MgWO4 (C2/m), gap: G0W0 | the Bethe-Salpeter equation (on r2SCAN's bands) | S1 exciton binding energy (BSE): 1.810 eV | E(first bright exciton) − E(S1): 910 meV | splitting between the lowest singlet and the first non-dark singlet: 35 meV | total oscillator strength density of the lowest-lying bright exciton: 0.22 per nm³ | lowest bright exciton oscillator strength for optimally polarised light: 0.6 per nm³ | singlet–triplet energy gap ΔEST: 426.4 meV
calcium cyanamide (R-3m, No. 166), +0.75% biaxial strain in the (0001) plane | PBEsol | mean atomic volume: 14.4 A^3/atom; vs lab value: unstrained CaCN2 (R-3m): volume 14.54 Å³/atom (diffraction)